Calculated properties

According to r2SCAN, fluorite-type LuH2 has a V/N of 10.4 A^3/atom. As measured, LuH2 (Fm-3m) has a volume of 10.62 Å³/atom (diffraction). According to HSE06, palmierite-type Ba3Nb2O8 (R-3m) has a computed lowest direct bandgap of 6.28 eV. According to r2SCAN, SrCd2O3 (P-3m1, no. 164) has a CBM effective mass of 0.26 mₑ. At the r2SCAN level, BeGa2O4 (I-42d, no. 122) shows a CBM effective mass of 0.34 mₑ. According to r2SCAN, ScZnGa (P-6m2, no. 187) has a mass density of 5.74 g/cm3, an energy relative to competing phases of 7 meV/atom, an E_coh per atom of 3.39 eV/atom and a total DOS at the Fermi energy of 0.16 per eV per atom. At the r2SCAN+rVV10 level, a CsBO2(201) slab (C2, no. 5) shows a specific surface energy of 0.21 J m⁻². According to MACE-MPA-0+D3(BJ) (machine-learned potential), a sheet of InS (P6_3/mmc, no. 194) (layer count 4) has a cleavage energy of 0.33 J m⁻². At the r2SCAN linear response, Monte Carlo level, rock salt CoO (Fm-3m, no. 225) shows an antiferromagnetic ordering temperature T_N from linear-response exchange parameters of 420 K. As measured, it has a Néel temperature of 291 K (bulk). According to rev-vdW-DF2, a sheet of ordered Sn0.5Ge0.5Se0.5Te0.5 (Pm, no. 6) (1 monolayer) (remark: doubtful) has a cleavage energy of 0.52 J m⁻². According to r2SCAN, Li3BeO(PO4) (P2_1, no. 4) has a mass density of 2.60 g/cm3, an energy relative to competing phases of 70 meV/atom and an E_coh per atom of 5.21 eV/atom. At the HSE06 level, TlSbS2 (C2/c, no. 15) shows a computed band gap of 1.30 eV. When TlSbS2 (P-1) is measured, the band gap is 1.54 eV (300 K, indirect, electroabsorption). At the r2SCAN level, tau-MnAl shows a G of 83 GPa and an elastic modulus (E) of 193 GPa.